Calculated properties

monoclinic Ta2Se5 (P21/m) was studied in r2SCAN+rVV10, where its E_f equals -0.8 eV/atom. tetragonal YPd9Sn2 (P4/mmm) was studied in r²SCAN (remark: metallic, and in good metals electrons carry most of the heat), where its B/G equals 2.58, its longitudinal acoustic velocity equals 4.67 km s⁻¹, its shear-wave speed cs equals 2.36 km s⁻¹, its average sound velocity equals 2.65 km s⁻¹, its Debye temperature (ΘD) equals 310 K and its minimum lattice thermal conductivity equals 0.81 W m-1 K-1. BeCdGeTe4 (I-4) was studied in mBEEF, where its theoretical min. direct gap equals 1.151 eV. Within r²SCAN, tetragonal ordered Ta0.6Nb0.4 (I4/mmm) is found to have an atomic volume of 18 Å³/atom. Within r²SCAN, tetragonal NbPt2Be (P4/mmm) is found to have a R at λ = 450 nm of 49 %, a R at λ = 550 nm of 61 %, a R at λ = 633 nm of 60 % and a R at λ = 650 nm of 59 %. orthorhombic La3Pt4Ge4 (Immm) was studied in r²SCAN, where its La 5d PDOS at EF (states/eV/La atom) equals 0.77, its La 4f PDOS at EF (states/eV/La atom) equals 0.088, its Pt 5d PDOS at EF (states/eV/Pt atom) equals 0.37, its Ge 4s PDOS at EF (states/eV/Ge atom) equals 0.033 and its Ge 4p PDOS at EF (states/eV/Ge atom) equals 0.46. Within r²SCAN, triclinic YZr3F15 (P-1) is found to have a splitting of the top two valence bands of 0.01 eV. tetragonal KNaPrNbO5 (P4/nmm) was studied in r²SCAN, where its density ρ equals 4.56 g/cm³ and its energy relative to the most stable decomposition products equals -22 meV per atom. Within r2SCAN + SOC, orthorhombic RbKPb2Cl6 (Amm2) is found to have a SOC-induced valence-band spin splitting of 6 meV, a spin-splitting parameter α of the valence band of 0.26 eV Å, a conduction band spin-splitting energy of 140 meV and a linear spin-splitting coefficient of the conduction band of 1.5 eV Å. Within r²SCAN, TiNi (Pnma) is found to have a wavelength of the reflectance dip of 480 nm and a R at the reflectance dip of 51 %. tetragonal CePtAl5 (P4/mmm) was studied in r²SCAN, where its magnitude of ms(Ce) with SOC equals 0.61 Bohr magnetons. Li on Sr's site in Sr6ScAl(BO3)6 (R-3) (in the growth that favours it most) was studied in r2SCAN with HSE06 band edges (remark: further charges may be stable), where its ΔHf (EF = E_VBM + Eg/2) equals -0.01 eV. a film of monoclinic Ni3Sn4 (100) on orthorhombic BaCu4S3 (010) was studied in r2SCAN+rVV10, where its shortest nearest-neighbor distance across the interface equals 2.15 Å and its interface dipole (ID) equals 1.74 eV. Within HSE, tetragonal BaMgBiF (P4/nmm) is found to have a theoretical energy band gap of 1.5 eV. In the lab, it shows a band gap of 0.9 eV (LaOAgS-type (1111) tetragonal, powder, diffuse reflectance). tetragonal YMnSi (P4/nmm) was studied in GGA-PBEsol, where its shear elastic modulus equals 53 GPa and its elastic modulus equals 133 GPa. Within r2SCAN with HSE06 band edges, Cu on Mg's site in Sr3Mg2Cu2As4 (P-3m1) (in the growth that favours it most) is found to have a formation energy at the VBM for charge state 0 of 0.32 eV and a formation energy at the VBM for charge state -1 of 0.34 eV.